First-principles data

hexagonal TiB2; DFT (PBEsol); compression modulus: 266 GPa; vs experimental value: bulk modulus = 246 GPa (ceramic, average over several tests, plate impact tests)
monoclinic Fe2V4O13 (space group C2, No. 5); r²SCAN+U; density ρ: 1.99 g/cm3; vs experimental value: Fe2V4O13 (phase not stated): density = 3.12 g/cm³ (crystalline phase)
monoclinic BiSbTe3 (space group P21/m, No. 11), freestanding sheet, 1L; PBE+D3(BJ); cleaving energy: 0.45 J/m^2
tetragonal ZrSiSe (space group P4/nmm, No. 129); DFT-LDA; density ρ: 6.22 g/cm3; density of states at the Fermi level: 0.12 per eV per atom; vs experimental value: density = 5.98 g/cm³ (tetragonal, X-ray density)
tetragonal Sr3Ni2O6 (space group I4/mmm, No. 139); r²SCAN+U; E_f: -2.15 eV atom⁻¹
LiFeRuI6 (space group P312); r2SCAN meta-GGA; density ρ: 5.15 g/cm3; cohesive energy E_c: 2.71 eV atom⁻¹
orthorhombic TiO2 (space group Pmmn, No. 59); r²SCAN+rVV10; density ρ: 4.03 g/cm3; energy relative to the most stable decomposition products: 69 meV per atom; cohesive energy E_c: 6.85 eV atom⁻¹; vs experimental value: TiO2 (phase not stated): cohesive energy = 6.45 eV per atom (heats of formation); TiO2 (tetragonal): density = 4.24 g/cm³ (X-ray)
hexagonal InN, +3.6% biaxial strain in (0001), no Poisson relaxation; DFT (PBEsol); strain energy: 35.70 meV per atom; avg. in-plane stress (+ = tension): 9.867 GPa
tetragonal MgNi2F6 (space group P42/mnm, No. 136); r²SCAN+rVV10; maximum local magnetic moment: 1.71 μ_B; saturation magnetization: 0.00 T; ferromagnetic stabilization energy relative to the lowest competing magnetic order: -14 meV per magnetic atom
orthorhombic VMnB (space group Cmcm, No. 63); DFT (PBE); maximum local magnetic moment: 0.76 μ_B; saturation magnetization: 0.00 T; magnitude of the spin polarisation of the Fermi-level density of states: 0.0 %; ferromagnetic stabilization energy relative to the lowest competing magnetic order: -1.3 meV per magnetic atom
orthorhombic CsPO3 (space group Pnma, No. 62), gap: G0W0; the Bethe-Salpeter equation (on r²SCAN's bands, from G0W0's gap); calculated optical gap (first bright exciton, based on the G₀W₀ band gap): 7.41 eV
hexagonal LiTc3Pd2 (space group P-6m2, No. 187); r2SCAN meta-GGA; density ρ: 10.02 g/cm3; energy relative to the most stable decomposition products: 109 meV per atom; cohesive energy E_c: 4.85 eV atom⁻¹; density of states at the Fermi level: 0.85 per eV per atom
hexagonal LaCl3, -4.5% biaxial strain in (0001), no Poisson relaxation; HSE06 hybrid DFT; calculated electronic band gap: 5.72 eV; vs experimental value: unstrained LaCl3 (P63/m): band gap = 7.0 eV
orthorhombic LiCoPdF6 (space group Pnn2, No. 34); r2SCAN meta-GGA; density ρ: 4.69 g/cm3; cohesive energy E_c: 3.89 eV atom⁻¹
LiNiCrF6 (space group P42nm); DFT (PBE); total magnetic moment per atom: 0.11 μB per atom
monoclinic LiNbOCl4 (space group C2, No. 5); r²SCAN+D4; E_f: -1.98 eV atom⁻¹